{"compound": "Er2Mo2C3", "space_group": "#12", "method": "DFT (r2SCAN)", "average volume per atom [Å3/atom]": 14.5, "experiment": "volume = 14.35 Å³/atom (diffraction)"}
{"compound": "YTiN2", "space_group": "#143", "method": "DFT (r2SCAN)", "average volume per atom [Å3/atom]": 12.6}
{"compound": "Cu6In", "space_group": "#225", "method": "DFT (r2SCAN)", "average volume per atom [Å3/atom]": 14.2}
{"compound": "Cs3Tl2Br7", "space_group": "#139", "method": "r2SCAN+rVV10", "average volume per atom [Å3/atom]": 39.7}
{"compound": "SrCaMoO5", "space_group": "#19", "method": "r2SCAN+rVV10", "average volume per atom [Å3/atom]": 13.9}
{"compound": "Na2AgTlF6", "space_group": "#146", "method": "hybrid DFT (HSE06)", "average volume per atom [Å3/atom]": 15.5}
{"compound": "Sr2UNiO6", "space_group": "#225", "method": "LDA+U", "average volume per atom [Å3/atom]": 13.2}
{"compound": "NbSb", "space_group": "#198", "method": "DFT (r2SCAN)", "average volume per atom [Å3/atom]": 20.1}
{"compound": "Ti5Te6", "space_group": "#163", "system": "without spin polarization", "method": "r2SCAN+rVV10", "average volume per atom [Å3/atom]": 23.2}
{"compound": "(SF3)(BF4)", "space_group": "R3", "method": "optB86b-vdW", "average volume per atom [Å3/atom]": 15.8, "experiment": "(SF3)(BF4) (Pnma): volume = 13.77 Å³/atom (diffraction)"}
{"compound": "Sc4PdAg2Ga", "space_group": "#166", "method": "DFT (r2SCAN)", "average volume per atom [Å3/atom]": 19.1}
{"compound": "C40H28N2NiO6", "space_group": "#2", "method": "r2SCAN+rVV10", "average volume per atom [Å3/atom]": 9.4}